Task: estimate the DFT-r2SCAN result for tantalum dioxide [I4₁/amd] (remark: metallic, and in good metals electrons carry most of the heat).
Answer: bulk modulus divided by modulus of rigidity 2.02, longitudinal speed of sound 6.01 km/s, speed of sound (transverse waves) 3.28 km/s, Debye velocity 3.66 km/s, Debye temperature TD 480 K and theoretical minimum κL 1.4 W/mK

Q: What does r2SCAN+rVV10 give for ZnIn2Te2S2 [P1]?
A: The bulk modulus divided by modulus of rigidity is 1.96, the longitudinal speed of sound is 3.47 km/s, the speed of sound (transverse waves) is 1.91 km/s, the Debye velocity is 2.13 km/s, the Debye temperature TD is 207 K and the theoretical minimum κL is 0.43 W/mK.

Q: What does r2SCAN+rVV10 give for BiLa₄AsSe₂ [P2/m] (remark: metallic, and in good metals electrons carry most of the heat)?
A: The bulk modulus divided by modulus of rigidity is 1.79, the longitudinal speed of sound is 4.16 km/s, the speed of sound (transverse waves) is 2.35 km/s, the Debye velocity is 2.62 km/s, the Debye temperature TD is 249 K and the theoretical minimum κL is 0.51 W/mK.

Q: What does DFT-r2SCAN give for Ca3AgZn [P21/m] (remark: metallic, and in good metals electrons carry most of the heat)?
A: The bulk modulus divided by modulus of rigidity is 2.43, the longitudinal speed of sound is 3.77 km/s, the speed of sound (transverse waves) is 1.94 km/s, the Debye velocity is 2.18 km/s, the Debye temperature TD is 210 K and the theoretical minimum κL is 0.45 W/mK.

Task: estimate the DFT-r2SCAN result for PdIr₄La₇ [Cm] (remark: metallic, and in good metals electrons carry most of the heat).
Answer: bulk modulus divided by modulus of rigidity 3.56, longitudinal speed of sound 3.01 km/s, speed of sound (transverse waves) 1.36 km/s, Debye velocity 1.53 km/s, Debye temperature TD 150 K and theoretical minimum κL 0.34 W/mK

Task: estimate the r2SCAN+rVV10 result for BiSc₄Sb₃ [I4/mmm] (remark: metallic, and in good metals electrons carry most of the heat).
Answer: bulk modulus divided by modulus of rigidity 1.74, longitudinal speed of sound 4.52 km/s, speed of sound (transverse waves) 2.58 km/s, Debye velocity 2.87 km/s, Debye temperature TD 290 K and theoretical minimum κL 0.62 W/mK

Q: What does DFT-r2SCAN give for Al₂MgSi₆O₁₆ [P1]?
A: The bulk modulus divided by modulus of rigidity is 1.21, the longitudinal speed of sound is 5.86 km/s, the speed of sound (transverse waves) is 3.67 km/s, the Debye velocity is 4.05 km/s, the Debye temperature TD is 502 K and the theoretical minimum κL is 1.3 W/mK.

Task: estimate the DFT-r2SCAN result for apatite calcium fluoride phosphate.
Answer: bulk modulus divided by modulus of rigidity 2.12, longitudinal speed of sound 6.93 km/s, speed of sound (transverse waves) 3.73 km/s, Debye velocity 4.16 km/s, Debye temperature TD 535 K and theoretical minimum κL 1.5 W/mK
As measured, Ca5(PO4)3F (P63/m) has a longitudinal speed of sound of 6.8 km/s (fluorapatite, isotropic polycrystalline average), a transverse speed of sound of 3.81 km/s (fluorapatite, isotropic polycrystalline average) and a Debye temperature of 550 K (calorimetric, low-temperature heat capacity).

Task: estimate the DFT-r2SCAN result for Ni₂YbP₂ [I4/mmm] (remark: metallic, and in good metals electrons carry most of the heat).
Answer: bulk modulus divided by modulus of rigidity 1.71, longitudinal speed of sound 5.46 km/s, speed of sound (transverse waves) 3.13 km/s, Debye velocity 3.48 km/s, Debye temperature TD 433 K and theoretical minimum κL 1.1 W/mK

Task: estimate the DFT-r2SCAN result for Al₂PdBa [Cmcm] (remark: metallic, and in good metals electrons carry most of the heat).
Answer: bulk modulus divided by modulus of rigidity 1.91, longitudinal speed of sound 4.31 km/s, speed of sound (transverse waves) 2.39 km/s, Debye velocity 2.67 km/s, Debye temperature TD 273 K and theoretical minimum κL 0.60 W/mK

Q: What does r2SCAN+rVV10 give for aluminum monotelluride [P3̄m1]?
A: The bulk modulus divided by modulus of rigidity is 1.66, the longitudinal speed of sound is 3.28 km/s, the speed of sound (transverse waves) is 1.90 km/s, the Debye velocity is 2.10 km/s, the Debye temperature TD is 199 K and the theoretical minimum κL is 0.40 W/mK.

Task: estimate the DFT-r2SCAN result for BiSc₄S₂ [Cmcm] (remark: metallic, and in good metals electrons carry most of the heat).
Answer: bulk modulus divided by modulus of rigidity 1.96, longitudinal speed of sound 5.35 km/s, speed of sound (transverse waves) 2.95 km/s, Debye velocity 3.29 km/s, Debye temperature TD 355 K and theoretical minimum κL 0.83 W/mK

Q: What does r2SCAN+rVV10 give for IrInSe₃ [R3̄]?
A: The bulk modulus divided by modulus of rigidity is 2.20, the longitudinal speed of sound is 3.45 km/s, the speed of sound (transverse waves) is 1.84 km/s, the Debye velocity is 2.05 km/s, the Debye temperature TD is 211 K and the theoretical minimum κL is 0.47 W/mK.

Q: What does r2SCAN+rVV10 give for C₁₆H₃₈Br₂N₂O₂ [P1̄]?
A: The bulk modulus divided by modulus of rigidity is 2.81, the longitudinal speed of sound is 3.66 km/s, the speed of sound (transverse waves) is 1.80 km/s, the Debye velocity is 2.02 km/s, the Debye temperature TD is 297 K and the theoretical minimum κL is 0.99 W/mK.

Task: estimate the DFT-r2SCAN result for ordered TiNiCuIn₀.₅Ga₀.₅ [P4̄m2] (remark: metallic, and in good metals electrons carry most of the heat).
Answer: bulk modulus divided by modulus of rigidity 2.72, longitudinal speed of sound 5.42 km/s, speed of sound (transverse waves) 2.69 km/s, Debye velocity 3.02 km/s, Debye temperature TD 377 K and theoretical minimum κL 1.1 W/mK

Q: What does r2SCAN+U+rVV10 give for In₂Mn₃F₈ [C2/m]?
A: The bulk modulus divided by modulus of rigidity is 2.98, the longitudinal speed of sound is 2.74 km/s, the speed of sound (transverse waves) is 1.32 km/s, the Debye velocity is 1.48 km/s, the Debye temperature TD is 169 K and the theoretical minimum κL is 0.44 W/mK.